DFT results

* ScAl3C3 (P6_3/mmc): DFT (r2SCAN) electronic contribution to the dielectric constant from r2SCAN 9.89
* 2H-tin disulfide, -1.5% (0001) biaxial strain, out-of-plane dimension fixed: GW (G0W0 from LDA) calculated band gap 2.08 eV; vs lab value: unstrained SnS2 (CdI2 type, berndtite, P-3m1): band gap 2.2 eV
* rock-salt magnesium selenide, ε_[110] = -1.5%, uniaxial: DFT-PBEsol average volume per atom 20.1 A^3/atom
* Na2CaSiO4 (sodium calcium orthosilicate) (P2_13): HSE06, on the structure from r2SCAN, of the electrons alone, at long wavelengths refractive index from the HSE06 hybrid functional 1.607, optical birefringence from the HSE06 hybrid functional 0.000; vs lab value: refractive index 1.594 (powder, at 589 nm, grain immersion)
* orthorhombic osmium diboride (Pmmn): r2SCAN+rVV10 density of states within about 0.4 eV of the Fermi energy 0.199 states/eV per atom
* kotulskite (palladium monotelluride) (P6_3/mmc), at 3 GPa: DFT-PBE lowest optical-branch frequency at the BZ center (negative for an imaginary mode) 78.77 1/cm
* inverse spinel NiFe2O4 (Imma), transition: Curie: r2SCAN+U fit to orders, Monte Carlo Curie temperature TC by total-energy mapping 722 K; vs lab value: NiFe2O4 (inverse spinel, Fd-3m): Curie temperature 863 K (ferrimagnetic ordering temperature)
* penroseite (nickel diselenide), non-spin-polarized: DFT (r2SCAN) mass per unit volume 6.95 g/cc, cohesion energy 3.49 eV atom⁻¹, density of states at the Fermi level 0.66 per eV per atom; vs lab value: NiSe2 (Pa-3): density 6.7948 g/cm³ (300 K)
* Ba3Ga3VSi2O14 (P321): DFT (r2SCAN) total magnetic moment per atom 0.00 μ_B/atom
* GaBP2 (P3m1), (0001) in-plane biaxial strain of +2%: MACE-MPA-0+D3(BJ) (machine-learned potential) total energy per atom referenced to zero strain 5.926 meV/atom, avg. in-plane stress (+ = tension) 3.099 GPa
* Pd2Si (P-62m), (10-10) surface, 22.4 Å film: DFT-PBEsol nearest-neighbor distance averaged over all atoms 2.434 Å, film thickness measured between the outermost atomic centers 20.83 Å, shortest interatomic distance d_min 2.353 Å
* TaHgPbBi (P4/nmm): DFT (r2SCAN) average volume per atom 26.1 A^3/atom
* TiV2I6 (P-3m1): r2SCAN+U+rVV10 (remark: the magnetic order is undecided) largest atomic magnetic moment 2.69 Bohr magnetons, net magnetization 0.00 T, energy of the lowest non-ferromagnetic order relative to the ferromagnetic state -1 meV per magnetic atom
* Sr2MgHg3Bi4 (P3m1): r2SCAN+rVV10 average volume per atom 32.2 A^3/atom
* KAlSbH (P3m1): hybrid DFT (HSE06) calculated band gap 2.40 eV
* rock-salt TiC (Fm-3m): DFT-PBEsol density of states within about 0.2 eV of the Fermi energy 0.150 states/eV per atom, mean Fermi velocity ⟨vF⟩ 5.629 10⁵ m/s, isotropic shear modulus μ (Hill approximation) 191.2 GPa, isotropic Young's modulus in the Voigt–Reuss–Hill (VRH) scheme 463.7 GPa, elastic stiffness c11 559.4 GPa, elastic stiffness c12 123.2 GPa; vs lab value: shear modulus 186 GPa (single crystal, 298 K), Young's modulus 451 GPa (NaCl type, 298 K), C11 500 GPa, C12 113 GPa
* ordered Ag5PS4I1.5Cl0.5 (Cm): PET-MAD-S 1.6 (machine-learned potential) ΔHf -0.34 eV atom⁻¹
* ReGa3 (Cmcm): DFT (r2SCAN) mass per unit volume 10.19 g/cc, energy relative to the most stable decomposition products 80 meV/atom, cohesion energy 4.07 eV atom⁻¹, density of states at the Fermi level 0.07 per eV per atom
* SnSSe, isolated sheet, two monolayers stacked with a 180° twist, selenium above selenium: r2SCAN+D3(BJ) binding energy per unit area between the two layers 0.277 J m⁻²
* ZrBH (R-3m): DFT-PBE shear modulus μ 129 GPa, modulus of elasticity 313 GPa
* NaYNiRuO6 (P2_1): r2SCAN+U mass per unit volume 5.53 g/cc
* NiMnO2 (R-3m): r2SCAN+U average volume per atom 10.0 A^3/atom
* rutile ruthenium dioxide, ε_[001] = +1%, uniaxial: WC density of states within about 0.2 eV of the Fermi energy 0.550 states/eV per atom, total energy per atom referenced to zero strain 1.398 meV/atom, uniaxial tensile stress (negative in compression) 4.324 GPa
* In3AsSe2S (Amm2): HSE06+D3 total magnetic moment per atom 0.00 μ_B/atom
* GaAlO3 (Pna21): DFT (r2SCAN) ΔHf -2.69 eV atom⁻¹
* cubic potassium tantalate, (001) in-plane biaxial strain of -1.2%: DFT (r2SCAN) total energy per atom referenced to zero strain 6.496 meV/atom, avg. in-plane stress (+ = tension) -6.636 GPa
* AlFeP2S6, isolated sheet, +2.4% uniaxial strain along the shortest lattice vector: RPBE+U max. atomic spin moment ms 2.985 Bohr magnetons
* LuThRh8B8 (P-4m2): DFT (r2SCAN) bulk modulus K 248 GPa
* B32 NaIn, (001) in-plane biaxial strain of -1.2%: DFT (r2SCAN) intrinsic resistivity at 300 K 27.3 μΩ-cm
* face-centered cubic gold, at 6 GPa: DFT (r2SCAN) density of states within about 0.2 eV of the Fermi energy 0.265 states/eV per atom, mean Fermi velocity ⟨vF⟩ 14.41 10⁵ m/s
* TaH2 (tantalum dihydride) (Fm-3m): DFT (r2SCAN) total magnetic moment per atom 0.00 μ_B/atom
* TiPt2Al3 (Pn-3m): r2SCAN, from the optical spectrum plasma frequency of the Drude term 3.14 eV